Computed values

## hcp Cd, -0.8% strain applied along the [0001] axis
DFT-PBEsol results
ρ(300 K): 9.3 uOhm cm
observed: unstrained Cd (hcp, P63/mmc): resistivity 6.8 μΩ cm

## tetragonal Ru2GaAl2 [I4/mmm]
DFT-PBEsol results
ρ(300 K): 11.0 uOhm cm

## CsCl-type ScAg, pressurized to 5 GPa
DFT-PBEsol results
ρ(300 K): 20.7 uOhm cm

## In [I4/mmm]
DFT-PBEsol results
ρ(300 K): 7.7 uOhm cm
observed: resistivity 8.8 μΩ cm (295 K, as compiled by Gall)